Bi4O3(BO3)2 (space group P21/c) by r2SCAN meta-GGA -> mean Bader charge (Bi) 1.99 e, mean Bader charge (B) 2.40 e, mean Bader charge (O) -1.42 e
rubidium zirconium oxide Rb4ZrO4 (space group P-1, triclinic) by r2SCAN meta-GGA -> energy above hull 0.0 meV/atom, cohesive energy 4.43 eV/atom, density 3.99 g/cm³
C5H9NO2PbS (space group P21) by r2SCAN+rVV10 shifted to the HSE06 gap -> refractive index at 589 nm (nearly perpendicular to the bc plane) 1.91, refractive index at 589 nm (at 4° from c) 2.02, refractive index at 589 nm (along b) 2.04
vertical W0.75Mo0.25S2/PtSeTe heterostructure of monolayers by HSE06 with r2SCAN's spin-orbit shift -> calculated lower sheet's gap 1.13 eV, calculated upper sheet's gap 2.05 eV
I-42m Cu2CdSnTe4(001) on F-43m GaN(100) by r2SCAN+rVV10 with HSE06 band edges -> valence offset (film less substrate) 2.37 eV, conduction offset (film less substrate) -0.12 eV
LiEu2RuO6 (space group P21/c) by r2SCAN meta-GGA -> electrons per atom (filled shells, O 2p) 4.8, band centre from the valence band top (filled shells, O 2p) -2.75 eV
gallium chromium oxide Ga4Cr2O9 (space group P-3c1, trigonal) by r2SCAN+U -> mean Bader charge (Ga) 2.00 e, mean Bader charge (Cr) 1.87 e, mean Bader charge (O) -1.31 e
yttrium titanium fluoride YTiF6 (space group Fm-3m, cubic), -0.5% biaxial strain in the (110) plane by DFT (PBEsol) -> density of states within about 0.2 eV of the Fermi level 0.871 states/eV per atom, spin polarisation near the Fermi level 100 %, largest spin moment on one atom 0.682 μB, energy relative to the unstrained cell 0.361 meV/atom, mean in-plane stress, positive in tension -0.721 GPa
Al5As2PSe3 (space group Pmm2, orthorhombic) by HSE06 hybrid DFT -> calculated band gap 1.9 eV
half-Heusler GePdTi by DFT (PBEsol) -> volume 17 Å³ per atom; vs measured: GePdTi (P-62m): volume = 15.52 Å³/atom (293 K, diffraction)
La5InSn3 (space group P63/mcm) by r2SCAN meta-GGA -> magnetic moment 0.3 μB per atom
gallium monoselenide (space group C2/m, monoclinic) by r2SCAN+rVV10 -> bulk over shear modulus 1.63, longitudinal sound speed 3.22 km/s, transverse sound speed 1.87 km/s, mean sound speed 2.07 km/s, Debye temperature 212 K, minimum lattice thermal conductivity 0.46 W/(m K); vs measured: GaSe (hexagonal, P63/mmc): Debye temperature = 190 K (0 K)
CHfSTa (space group P-6m2, hexagonal) by DFT (PBEsol) -> lowest optical phonon at the zone centre (negative if imaginary) 76.45 cm⁻¹, resistivity from phonons at 300 K (in the basal plane) 20.57 μΩ cm, resistivity from phonons at 300 K (along c) 46.73 μΩ cm, electron-phonon coupling constant λ 0.560, electrons' mean free path at 300 K 5.205 nm
SrGe2O4 (space group P-1) by r2SCAN meta-GGA -> magnetic moment 0.0 μB per atom
GaAl2P2Sb (space group I-4m2), at 3 GPa by TASK -> calculated smallest direct gap 1.702 eV
Mg14ZrV intermetallic (space group Amm2, orthorhombic) by r2SCAN meta-GGA -> electrons per atom (filled shells, Zr 4d) 3.8, band centre from the Fermi level (filled shells, Zr 4d) -1.17 eV, electrons per atom (filled shells, V 3d) 4.1, band centre from the Fermi level (filled shells, V 3d) -1.11 eV
CuPt-ordered GaAs0.5P0.5, O dopant on an As site (OAs) by HSE06 hybrid DFT (remark: further charges may be stable) -> transition level above valence band (+1/-1) 1.10 eV, transition level below conduction band (+1/-1) 0.75 eV
C10H8Br2HgN2S2 (space group C2/c, monoclinic) by r2SCAN+rVV10 -> formation energy 0.0 eV per atom
BaSr5SSe3Te2 (space group Cm) by DD-RSH-CAM -> calculated band gap 3.3 eV
Li2(UO2)3(P2O7)2 (space group P-1) by r2SCAN meta-GGA -> elastic constant (C11) 63.2 GPa, elastic constant (C12) 21.8 GPa, elastic constant (C13) 40.4 GPa, elastic constant (C22) 132 GPa, elastic constant (C23) 23.1 GPa, elastic constant (C33) 80.4 GPa
silver aluminum tin sulfide Ag2AlSnS4 (space group I-4, tetragonal) by r2SCAN meta-GGA -> nearest neighbours (Al–S) 2.26 Å, nearest neighbours (Ag–S) 2.55 Å, nearest neighbours (Sn–S) 2.60 Å
Y3Rh2Sn3 intermetallic (space group P-62m, hexagonal) by r2SCAN meta-GGA -> width of hyperbolic range 0.00 eV, mean interband ε2 from 800 to 2500 nm 42
Al(OH)2Cl·2H2O (space group C2/c, monoclinic) by r2SCAN+rVV10 -> hole mass (at 16° from the normal to the ab plane) 13 m_e, hole mass (along b) 13 m_e, hole mass (at 16° from a) 40 m_e
Sn0.375Mg2.625N2 (space group Ia-3, cubic), random solid solution by r2SCAN meta-GGA -> formation energy -0.7 eV per atom